formula	space group	case	observed	theory	remark	result
Sr2Zr3O8	C2/m	N on O's site, site 4i at 0.1 0 0.41, in the growth that favours it most	-	r²SCAN with HSE06 band edges	further charges may be stable	formation energy for E_F in the middle of the band gap 1.52 eV
C7H20ClO2PSi2	P-1	-	-	r²SCAN+rVV10	-	formation energy relative to the convex hull 116 meV per atom; cohesive energy of the solid 4.10 eV per atom; density ρ 1.34 g/cm³
IrAsTe	P2_1/c	-	-	r²SCAN	-	closest atom–atom distance 2.473 Å
RhBO3	R-3c	holes	-	r²SCAN + SOC	The undoped crystal's own electrons and holes change the coefficient by 10 μV/K or more up to 10¹⁸ per cm³ at 900 K, and the second set's often at heavier doping and lower temperature too. Those values hang on the gap, and on giving electrons and holes the same relaxation time. r2SCAN usually makes a gap too narrow. HSE06 gives these bands a gap of 3.13 eV	thermoelectric power at 600 K and a carrier density of 1e+18 cm⁻³ 876 μV K⁻¹; thermoelectric power at 600 K and a carrier density of 1e+19 cm⁻³ 678 μV K⁻¹; thermoelectric power at 600 K and a carrier density of 1e+20 cm⁻³ 479 μV K⁻¹; thermoelectric power at 600 K and a carrier density of 1e+21 cm⁻³ 281 μV K⁻¹
Fr2Mn3Cl8	C2/m	-	-	r²SCAN+U+rVV10	-	minimum Mn–Cl interatomic distance 2.51 Å; minimum Fr–Cl interatomic distance 3.40 Å
TlCoZrSe3	P2_1/m	-	-	r²SCAN	-	Curie–Weiss θ -273 K
Li3Ba2MgSb4	P-4m2	-	-	r²SCAN+rVV10	-	average surface energy of the equilibrium crystal shape 0.46 J/m^2; percentage area of the main crystallographic form in the equilibrium habit 84 %; flatness of the equilibrium crystal habit 1.525; elongation ratio of the Wulff shape 1; ECS sphericity 0.85; E_f of a 5 nm nanoparticle -0.786 eV per atom
C7H9NO2S	P1	-	-	HISS	doubtful	CBM effective mass 2.08 m₀
Mg2Rh4GaSn	P4/mmm	-	-	r²SCAN	-	modulus of rigidity 92.3 GPa; elastic modulus 234 GPa; ν 0.27; density ρ 9.17 g/cm³; hydrostatic bulk modulus 170 GPa; universal anisotropy index A^U 0.05
ZnCo3O7	R-3	-	-	r²SCAN+U	-	average on-site force constant of Zn 163 N/m; average on-site force constant of Co 531 N/m; average on-site force constant of O 260 N/m
BaSrMgP2	Cmc2_1	-	-	r²SCAN+rVV10	-	m_e* along a 0.20 m₀; effective mass of electrons along the crystallographic c axis 0.74 m₀; electron effective mass along the b axis 0.91 m₀
CdZnSSe	P3m1	-	Cd0.5Zn0.5S0.5Se0.5 (wurtzite, P63mc): band gap 2.43 eV (film, 300 K, optical transmission)	DSH	-	calculated smallest direct gap 2.319 eV
LaAuTe2	Pbcm	-	-	r²SCAN+rVV10 and r²SCAN	-	α_e 0.491; electron polaron binding energy 8.5 meV; electron-polaron mass m_pol 0.28 m₀; Fröhlich α (holes) 0.632; hole polaron binding energy 10 meV
Ca4As2S	I-42d	-	-	the RPA on formation and cohesion (on r²SCAN's orbitals)	from grey As	formation energy in the random phase approximation -1.59 eV per atom
Sc3MoAl8	R3m	-	-	r²SCAN	-	electric field gradient (EFG) V_zz at molybdenum nuclei 0.47 ×10²¹ V/m²; asymmetry parameter of the electric field gradient at Mo 0.00; absolute value of eQV_zz/h at the molybdenum nucleus 0.249 MHz; highest-frequency Mo NQR line 0.075 MHz
Cr5Cu	Cmmm	-	-	SG4	-	atomic volume 11.3 Å3/atom
Zr3Ga	I4/mmm	-	-	r²SCAN	-	λ at the reflectance dip 420 nm; minimum reflectance of the dip 52 %
Ga2O3	P6_3/mmc	-	Ga2O3 (β, C2/m): band gap 4.7 eV (approximate)	r²SCAN	-	r²SCAN energy gap without spin-orbit interaction 2.85 eV
Mg2ScSbO6	R-3	(2-1-13) surface	-	r²SCAN	-	surface energy 1.54 J/m^2
MgV6O5F19	P1	-	-	r²SCAN+U+rVV10 shifted to the HSE06 gap	-	energy at which direct absorption first reaches 1 per micrometre 2.76 eV; calculated E_onset − E_g 0.03 eV; energy at which direct absorption first reaches 10 per micrometre 3.45 eV; 589 nm absorption coefficient due to k-conserving transitions 0.00 per μm; photovoltaic efficiency limit of a 0.5 μm film from direct optical transitions 2.9 %
Sc2Co2Ge	Immm	-	-	r²SCAN	-	shortest Co–Co distance 2.22 Å; minimum Co–Ge interatomic distance 2.44 Å; minimum Sc–Co interatomic distance 2.72 Å
Fr3Li2F5	Fmm2	-	-	HSE	-	calculated energy gap 6.80 eV
Gd4ReBr4	P4/ncc	-	-	r²SCAN+rVV10 shifted to the HSE06 gap	-	index of refraction at 589 nm for light polarized perpendicular to the c-axis 3.36; n (E ∥ c, λ = 589 nm) 3.05
KNaGe2H6	Pm	-	-	GGA-PBEsol	-	mean high-frequency relative permittivity 4.585; isotropically averaged refractive index n(λ → ∞) 2.141
LaScCu2	P4/mmm	-	-	r²SCAN	-	min. optical phonon freq. at Γ (imag. as negative) 73.69 cm⁻¹
Ca2Sc2Bi2S	I4/mmm	-	-	r²SCAN+rVV10	-	bulk resistivity times mean free path along the axis where the product is largest 87.6 ×10⁻¹⁶ Ω m²; charge-current spin polarization P_j 29 %
CuIn3Sb2Te2	P-4m2	-	-	HSEsol	-	formation enthalpy -0.29 eV per atom
ZnInGaTe4	I-4	holes	-	HSE06 + SOC	-	thermoelectric power at 900 K and a carrier density of 1e+18 cm⁻³ 630 μV K⁻¹; thermoelectric power at 900 K and a carrier density of 1e+19 cm⁻³ 434 μV K⁻¹; thermoelectric power at 900 K and a carrier density of 1e+20 cm⁻³ 248 μV K⁻¹; thermoelectric power at 900 K and a carrier density of 1e+21 cm⁻³ 97 μV K⁻¹
Na2O2	P-62m	-	density 2.6 g/cm³ (hexagonal)	r²SCAN	-	formation energy relative to the convex hull 0.0 meV per atom; cohesive energy of the solid 3.16 eV per atom; density ρ 2.67 g/cm³
Sn4SbTe3	I4/mmm	-	-	r²SCAN+rVV10	-	Re ε_r at 633 nm wavelength -24; optical dielectric constant (imaginary part, 633 nm) 39
C2H5LiO2	Pbca	-	-	r²SCAN+rVV10	-	electron effective mass along the b axis 1.2 m₀; m_e* along a 4.5 m₀
InAlTe3	Cc	-	-	DD-r²SCANH with spin-orbit coupling	-	calculated energy gap 1.69 eV